First-principles data

crystal; symmetry; functional; remark; net magnetic moment μ [μB/atom]; experimental value
Rh3ZnAl2; P-3m1, No. 164; r2SCAN meta-GGA; -; 0.00; -
ScPtSi; Pnma, No. 62; DFT (PBE); -; 0.00; -
TaBeB; Imma, No. 74; r2SCAN meta-GGA; -; 0.00; -
BaCuGa3N4; Cm, No. 8; r2SCAN meta-GGA; -; 0.00; -
Sb2OSe2; C2/m, No. 12; vdW-DF-cx; -; 0.00; -
CdZrN2; P3m1; r²SCAN+D4; -; 0.00; -
YGe2Br4F3; P-6m2; r²SCAN+rVV10; -; 0.00; -
ScTeBr; Pmmn; r²SCAN+rVV10; -; 0.00; -
ScVSi; Pnma, No. 62; DFT (PBE); -; 0.00; -
LiSrVF6; P-31c, No. 163; r²SCAN+U; the magnetic order is undecided; 0.22; -
YTiSbO6; P312; HSE06 hybrid DFT; -; 0.00; -
PrNiGe2; Cmcm, No. 63; r2SCAN meta-GGA; 4f moments left out; 0.00; saturation moment per atom = 0.6375 μB (along b, 5 K, SQUID magnetometry at 5 T along the easy b axis)
Lu2NiPd; P4/mmm, No. 123; r2SCAN meta-GGA; -; 0.00; -
SrRhC2; Amm2, No. 38; r2SCAN meta-GGA; -; 0.00; -
MnTe2; P63/mmc, No. 194; HSE06 hybrid DFT; -; 1.02; -
PbPdSi(P2O7)2; P21/m, No. 11; r²SCAN+rVV10; -; 0.00; -
NaLiCO3; P-62m; HSE06+D3; -; 0.00; -
Rh3Pd3Sn2Ge; P-62m, No. 189; r2SCAN meta-GGA; -; 0.00; -
BaHg2; P6/mmm, No. 191; r2SCAN meta-GGA; -; 0.00; -
LuPd2Ge2; I4/mmm, No. 139; DFT (PBEsol); -; 0.00; -
AlHS2; Pna21, No. 33; r2SCAN meta-GGA; -; 0.00; -
CeNi2B2N; I4/mmm, No. 139; r2SCAN meta-GGA; -; 0.06; -
K5Na5Ga2O8; Cm, No. 8; r2SCAN meta-GGA; -; 0.00; -
NaCu2Mo2Cl9; P-6, No. 174; r2SCAN meta-GGA; -; 0.00; -
PbCN2; C2/m; r²SCAN+rVV10; -; 0.00; -
Mg2HgSb2; P3m1; r²SCAN+rVV10; -; 0.00; -
NbOIBr; C2, No. 5; r²SCAN+rVV10; -; 0.00; -
ZnBe4Se5; R3m; r2SCAN meta-GGA; -; 0.00; -
W2B; Pnma; DFT (PBE); -; 0.00; -
Tl2GeSiTe4; I-42m, No. 121; r²SCAN+rVV10; -; 0.00; -
VMo3O6; R3; r²SCAN+U+rVV10; -; 0.10; -
Rb2KSc(BO3)2; P-3m1, No. 164; HSE06 hybrid DFT; -; 0.00; -